Calculated properties

With RPBE, we obtain for CsCl-type thallium(I) bromide (space group Pm-3m) a volume of 37 Å³/atom. When TlBr (Pm-3m) is measured, the volume is 31.52 Å³/atom (diffraction).
Calculations on Be8CoIrAl2 (space group P-4m2) (uniaxial strain ∥ [100]: -0.5%) with PET-OMAD-S (machine-learned potential) yield a volume of 9 Å³/atom.
With BEEF-vdW, we obtain for rock salt plutonium monophosphide a volume of 23 Å³/atom. In the lab, it shows a volume of 22.71 Å³/atom (diffraction).
Calculations on Sr4CdTl3 (space group I4/mmm) with r²SCAN+rVV10 yield a volume of 33 Å³/atom.
Calculations on tin(II) chloride (space group C2/m) (-1.2% isotropic strain within the (100) plane) with rVV10 yield a volume of 28 Å³/atom. Experimentally, unstrained SnCl2 (Pnma) has a volume of 26.49 Å³/atom (diffraction).
Calculations on USi2 (space group I41/amd) with rVV10 yield a volume of 18 Å³/atom. Experiment gives it a volume of 18.14 Å³/atom (diffraction).
With DFT (PBEsol), we obtain for Mg4Si3GeN8 (space group P1) (uniaxial strain ∥ [010]: -1.2%) a volume of 11 Å³/atom.
With r2SCAN meta-GGA, we obtain for Ru2AgCu4 (space group R3m) (+1.5% biaxial strain in the (0001) plane) a volume of 13 Å³/atom.